Computed values

- monoclinic K3BaCu7S6 [C2/m]: DFT-r2SCAN vibrational contribution to the entropy at 50 K 80 J/(mol K), vibrational contribution to the entropy at 100 K 230 J/(mol K), vibrational contribution to the entropy at 200 K 457 J/(mol K), vibrational contribution to the entropy at 298 K 612 J/(mol K), vibrational contribution to the entropy at 600 K 899 J/(mol K), vibrational contribution to the entropy at 1000 K 1114 J/(mol K)
- Rb4KMg3F12 [Im-3m]: DFT-r2SCAN energy above the hull (EAH) 74 meV per atom, atomization energy per atom 4.17 eV/atom, density of states at the Fermi energy 0.66 per eV per atom, Sommerfeld constant without mass enhancement 31.4 mJ/(mol K²), calculated density 3.66 g/cm^3
- orthorhombic Pd3Pt [Pmm2]: DFT-r2SCAN energy above the hull (EAH) 42 meV per atom, atomization energy per atom 4.48 eV/atom, density of states at the Fermi energy 1.45 per eV per atom, Sommerfeld constant without mass enhancement 13.68 mJ/(mol K²), calculated density 14.14 g/cm^3, formation energy E_f calculated with spin–orbit coupling (SOC) 0.010 eV/atom
- tetragonal WNi9Zn2 [P4/mmm]: DFT-r2SCAN energy above the hull (EAH) 7 meV per atom, atomization energy per atom 4.52 eV/atom, density of states at the Fermi energy 0.47 per eV per atom, Sommerfeld constant without mass enhancement 13.3 mJ/(mol K²), calculated density 10.42 g/cm^3, formation energy E_f calculated with spin–orbit coupling (SOC) -0.118 eV/atom
- Ca2MnRh4As3 [P-4m2]: DFT-r2SCAN energy above the hull (EAH) 24 meV per atom, atomization energy per atom 4.61 eV/atom, density of states at the Fermi energy 0.44 per eV per atom, Sommerfeld constant without mass enhancement 10.4 mJ/(mol K²), calculated density 7.28 g/cm^3
- amorphous Ta0.84Zr0.16O2.42: r2SCAN+rVV10 (remark: a learned potential made the glass) vibrational entropy at 300 K 2.43 k_B per atom, zero-point energy 71.4 meV per atom
- orthorhombic Sc5TiIn2 [Amm2]: DFT-r2SCAN energy above the hull (EAH) 17 meV per atom, atomization energy per atom 4.05 eV/atom, density of states at the Fermi energy 0.44 per eV per atom, Sommerfeld constant without mass enhancement 8.24 mJ/(mol K²), calculated density 4.66 g/cm^3
- amorphous Ge26Se7Te67: r2SCAN+rVV10 (remark: a learned potential made the glass) vibrational entropy at 300 K 5.68 k_B per atom, zero-point energy 20.5 meV per atom
- monoclinic MnNiP6 [C2/m]: DFT-r2SCAN energy above the hull (EAH) 41 meV per atom, atomization energy per atom 3.86 eV/atom, density of states at the Fermi energy 0.19 per eV per atom, Sommerfeld constant without mass enhancement 3.60 mJ/(mol K²), calculated density 4.17 g/cm^3
- monoclinic monocalcium aluminate (CaAl2O4) [P2_1/m]: r2SCAN, harmonic, at constant volume harmonic heat capacity at 298 K by r2SCAN 119.7 J/(mol K); vs lab value: CaAl2O4 (P21/c): heat capacity = 120.5 J/(mol K) (300 K)
- trigonal MnPtGeO6 [P-31c]: r2SCAN+U Cv(50 K) 12.6 J/(mol K), Cv(100 K) 47.7 J/(mol K), Cv(200 K) 116.1 J/(mol K), Cv(298 K) 158.4 J/(mol K), Cv(600 K) 204.3 J/(mol K), Cv(1000 K) 216.9 J/(mol K)
- orthorhombic Cr3CN [Cmcm]: PBEsol+DMFT Sommerfeld constant 15.790 mJ/(mol K²)
- monoclinic strontium molybdate(IV) (SrMoO3) [C2/m]: PBEsol+DMFT Sommerfeld constant 7.430 mJ/(mol K²); vs lab value: SrMoO3 (Imma): Sommerfeld coefficient = 7.9 mJ/(mol K²) (roughly, from the heat capacity, on single crystals)
- trigonal Nb3V8Sn [P3m1]: DFT-r2SCAN energy above the hull (EAH) 53 meV per atom, atomization energy per atom 5.04 eV/atom, density of states at the Fermi energy 0.86 per eV per atom, Sommerfeld constant without mass enhancement 24.4 mJ/(mol K²), calculated density 7.34 g/cm^3, formation energy E_f calculated with spin–orbit coupling (SOC) -0.041 eV/atom
- tetragonal MgAu8 [I4/mmm]: DFT-r2SCAN energy above the hull (EAH) 3 meV per atom, atomization energy per atom 3.42 eV/atom, density of states at the Fermi energy 0.32 per eV per atom, Sommerfeld constant without mass enhancement 6.75 mJ/(mol K²), calculated density 16.94 g/cm^3, formation energy E_f calculated with spin–orbit coupling (SOC) -0.187 eV/atom
- ErCu6Al6 [Immm]: r2SCAN, quasi-harmonic to first order, at constant pressure, with the electrons' part, if any heat capacity at constant pressure at 300 K (r2SCAN) 306 J/(mol K)
- rhombohedral YZrN2 [R-3m]: DFT-r2SCAN Cv(50 K) 8.4 J/(mol K), Cv(100 K) 31.2 J/(mol K), Cv(200 K) 64.4 J/(mol K), Cv(298 K) 80.4 J/(mol K), Cv(600 K) 94.4 J/(mol K), Cv(1000 K) 97.6 J/(mol K)
- hexagonal Pd3Cd [P6_3/mmc]: PBEsol+DMFT Sommerfeld constant 1.688 mJ/(mol K²)
- orthorhombic AgCuF5 [Cmcm]: r2SCAN+rVV10 energy above the hull (EAH) 55 meV per atom, atomization energy per atom 3.17 eV/atom, density of states at the Fermi energy 0.12 per eV per atom, Sommerfeld constant without mass enhancement 2.03 mJ/(mol K²), calculated density 4.37 g/cm^3
- hexagonal TiNi6Ge6 [P6/mmm]: PBEsol+DMFT Sommerfeld constant 31.46 mJ/(mol K²)
- amorphous SiO2-CaO-ZrO2 (33 mol% CaO and 9 mol% ZrO2, balance SiO2): r2SCAN+rVV10 (remark: a learned potential made the glass) vibrational entropy at 300 K 2.01 k_B per atom, zero-point energy 88.5 meV per atom
- Li6WN4 [P42/nmc]: DFT-r2SCAN Cv(50 K) 12 J/(mol K), Cv(100 K) 47 J/(mol K), Cv(200 K) 135 J/(mol K), Cv(298 K) 189 J/(mol K), Cv(600 K) 248 J/(mol K), Cv(1000 K) 264 J/(mol K)
- Nb22P10Si6Zr62 glass: DFT-r2SCAN (remark: a learned potential made the glass) vibrational entropy at 300 K 4.16 k_B per atom, zero-point energy 30.7 meV per atom
- cubic TiPtSi [F-43m]: DFT-PBEsol lowest Γ-point phonon frequency excluding acoustic modes (imaginary reported as negative) 258.3 cm-1, linear CTE α_avg (300 K) 6.313 ppm/°C, thermodynamic Grüneisen parameter γth at 300 K 1.541, isobaric heat capacity at 300 K 67.14 J/(mol K), entropy at 298.15 K 78.27 J/(mol K)